First-principles data

| Compound | Symmetry | Case | experiment | Method | Remark | Result |
|---|---|---|---|---|---|---|
| a-C₃₇H₆Si₅₇ (mass density 2.329 g cm⁻³) | - | - | - | r2SCAN+rVV10 | a learned potential made the glass; this method failed its lab check; its conductivities tend to be low | vibrational thermal conductivity at 100 K in the Allen–Feldman model 0.387 W/(m·K); vibrational thermal conductivity at 150 K in the Allen–Feldman model 0.578 W/(m·K); vibrational thermal conductivity at 200 K in the Allen–Feldman model 0.703 W/(m·K); vibrational thermal conductivity at 250 K in the Allen–Feldman model 0.786 W/(m·K); vibrational thermal conductivity at 400 K in the Allen–Feldman model 0.908 W/(m·K); vibrational thermal conductivity at 500 K in the Allen–Feldman model 0.944 W/(m·K) |
| C₁₀H₆AgNO₂ | C2/c, #15 | - | - | r2SCAN+rVV10 | - | stiffness coefficient c11 47.5 GPa; stiffness coefficient c12 26.0 GPa; stiffness coefficient c13 26.0 GPa; stiffness coefficient c22 36.4 GPa; stiffness coefficient c23 17.0 GPa; stiffness coefficient c33 23.6 GPa |
| MnSnO₄ | Cmmm, #65 | - | - | r2SCAN+U | - | effective electron mass in the a direction 0.37 m0; b-axis electron effective mass 0.71 m0; electron effective mass along c 0.72 m0 |
| PbP7 | P21/c | (100) surface, ending in P over P and Pb, from the bulk band edges | - | r2SCAN | - | VBM depth below vacuum 5.42 eV |
| Co₂ThPaO₈ | I4̄m2, #119 | - | - | r2SCAN+U shifted to the HSE06 gap | - | ordinary index n_o at 589 nm (E ⊥ c) 2.47; c-axis refractive index at 589 nm 2.76 |
| BaMg₃Ge₂ | C2/m, #12 | - | - | r2SCAN | - | shortest Mg–Ge bond length 2.69 Å; shortest Ba–Ge bond length 3.43 Å |
| Y₅Ge₃ | I4/mcm, #140 | - | - | r2SCAN | - | T_ord (mean field) 47 K; Weiss constant θ 39 K |
| a-SiO₂–Ta₂O₅ (71.8 mol% SiO₂, 28.2 mol% Ta₂O₅) | - | - | - | r2SCAN | a learned potential made the glass | E_form -2.920 eV/atom |
| CdBeS₂ | Pna2₁, #33 | beryllium self-interstitial | - | r2SCAN with HSE06 band edges | - | N_unpaired (q = +2) 0.00; N_unpaired (q = +1) 1; N_unpaired (q = 0) 0.00; N_unpaired (q = -1) 1 |
| Pb₂VF₈ | C2/m, #12 | - | - | r2SCAN+U | - | electric field gradient V_zz at Pb -13.5 ×10²¹ V/m²; electric field gradient asymmetry η at the lead nucleus 0.86; electric field gradient V_zz at V 4.47 ×10²¹ V/m²; electric field gradient asymmetry η at the vanadium nucleus 0.11; V quadrupolar coupling constant C_Q (absolute value) 5.62 MHz; highest ν_NQR(V) 1.20 MHz |
| amorphous Si30Ga26Zn25W19 oxide | - | - | - | r2SCAN+rVV10 | a learned potential made the glass; this method failed its lab check; its conductivities tend to be low | vibrational thermal conductivity at 600 K in the Allen–Feldman model 0.642 W/(m·K) |
| ordered Cd₀.₅Zn₀.₅S | P4̄m2, #115 | - | - | r2SCAN | - | V/N 22.3 Å³/atom |
| InAlP2 | P-4m2 | at 0.5 GPa | In0.5Al0.5P (zincblende random alloy, F-43m): smallest direct gap 2.6 eV (film, low-temperature optical absorption) | HSE06 | - | theoretical bandgap 2.12 eV |
| Tl₃MgCl₅ | I4/mcm, #140 | - | - | r2SCAN+rVV10 | - | heat of formation -1.53 eV/atom |
| LiZrRuP | F4̄3m, #216 | - | - | LDA (VWN) | - | harmonic average of the effective mass of holes over crystal directions 0.656 m0 |
| Ba₃Ag₂P₄ | C2/m, #12 | - | - | PET-OMat-S (machine-learned potential) | - | bulk elastic modulus 52 GPa |
| C₉Fe₃O₉Te₂ | P1̄, #2 | at 0.5 GPa | - | r2SCAN+rVV10+SOC | doubtful | harmonic average of the effective mass of holes over crystal directions 4.731 m0 |
| copper magnesium tin selenide | I4̄, #82 | - | - | r2SCAN + SOC | The undoped crystal's own electrons and holes change the coefficient by 10 μV/K or more up to 10¹⁸ per cm³ at 300 K, up to 10¹⁹ at 600 K and up to 10²⁰ at 900 K, and the second set's often at heavier doping and lower temperature too. Those values, of which some even have their sign reversed, hang on the gap, and on giving electrons and holes the same relaxation time. r2SCAN usually makes a gap too narrow. HSE06 gives these bands a gap of 0.93 eV | thermoelectric power of the undoped crystal parallel to the a axis at 300 K -329 μV/K; thermoelectric power of the undoped crystal parallel to the a axis at 600 K -167 μV/K; thermoelectric power of the undoped crystal parallel to the a axis at 900 K -141 μV/K; thermopower S (undoped, c direction, 300 K) -312 μV/K; thermopower S (undoped, c direction, 600 K) -147 μV/K; thermopower S (undoped, c direction, 900 K) -91 μV/K |
| Nb₅V | C2/m, #12 | - | - | r2SCAN | - | Drude plasma energy ħΩ_p 3.94 eV; root mean square (RMS) electron velocity on the Fermi surface 3.00 ×10⁵ m/s; ρλ 10.8 ×10⁻¹⁶ Ω m²; lowest Drude plasma frequency 3.71 eV; largest intraband plasma frequency 4.18 eV; product of bulk resistivity and mean free path (ρ_0λ) along the optimal axis 10.0 ×10⁻¹⁶ Ω m² |
| Ti₄AlSiC₂ | P6̄m2, #187 | - | - | r2SCAN | - | electronic DOS in a window of about ±0.2 eV centered on the Fermi energy 0.372 states/eV per atom |
| Ag(XeF₂)₂(PF₆) | I4/mcm, #140 | - | - | r2SCAN+rVV10 | - | shortest P–F bond length 1.62 Å; shortest Xe–F bond length 2.04 Å; shortest Ag–F bond length 2.29 Å |
| 1T-nickel ditelluride | - | - | - | r2SCAN+rVV10 | - | bare Drude plasma energy 4.98 eV; unscreened plasma energy (minimum over polarisation directions) 4.90 eV; lowest plasmon excitation energy 18.46 eV; −ε′/ε″ (633 nm) 0.60; solar absorptance of an opaque sample 33 %; daylight transmittance of a 10 nm film 25 % |
| Ge–Zn₀.₆₈₇₅Cd₀.₃₁₂₅S₀.₈₁₂₅Se₀.₁₈₇₅ heterointerface, coherently strained to (110)-oriented Ge | - | - | - | HSE06 + SOC | - | valence band offset (Ge relative to Zn₀.₆₈₇₅Cd₀.₃₁₂₅S₀.₈₁₂₅Se₀.₁₈₇₅) 1.885 eV; theoretical band gap E_g of Ge 0.716 eV; theoretical band gap E_g of Zn₀.₆₈₇₅Cd₀.₃₁₂₅S₀.₈₁₂₅Se₀.₁₈₇₅ 2.455 eV |
| RhAsP | P2₁, #4 | - | - | r2SCAN | - | V/N 16.3 Å³/atom |
| LaTa₄O₁₂ | Im3̄m, #229 | - | - | r2SCAN | - | a 7.880 Å |
| RhSbS₃ | Pnma, #62 | tellurium-on-antimony substitution, in the growth environment that most promotes this defect | - | r2SCAN with HSE06 band edges | further charges may be stable | ΔE_f(q = +1) with the Fermi energy at the VBM 0.24 eV; ΔE_f(q = 0) with the Fermi energy at the VBM 0.94 eV; ΔE_f(q = -1) with the Fermi energy at the VBM 1.59 eV |
| Hf₅ZrN₅ | C2/m, #12 | - | - | r2SCAN | - | Hf 5d partial density of states at the Fermi level per eV per Hf atom 0.45; Zr 4d partial density of states at the Fermi level per eV per Zr atom 0.44; N 2p partial density of states at the Fermi level per eV per N atom 0.091 |
| Fe₂PtCoNi₄ | P4/mmm, #123 | - | - | HISS | - | theoretical bandgap 0.00 eV |
| gallium phosphide | - | complex formed by a sulfur-on-phosphorus substitution and a phosphorus monovacancy | - | HSE06 | S_P–v_P(-2) can rearrange into a lower defect; S_P–v_P can rearrange into a lower defect | spin magnetic moment in the -2 charge state 0 Bohr magnetons |
| CaGe₂–ZnO (101̄0) interface | - | - | - | r2SCAN with HSE06 band edges | this method failed its lab check | barrier height Φ_Bn -0.14 eV; barrier height Φ_Bp 2.64 eV |
| PdTe₅ | C2/m, #12 | under biaxial strain of +2% in the (001) plane, other dimensions fixed | - | v2-sregTM | - | electronic DOS in a window of about ±0.2 eV centered on the Fermi energy 0.133 states/eV per atom |
| C₁₁H₁₀Br₂O₃ | P2₁, #4 | - | - | r2SCAN+rVV10 | - | b-axis electron effective mass 2.1 m0; effective electron mass in the a direction 3.1 m0 |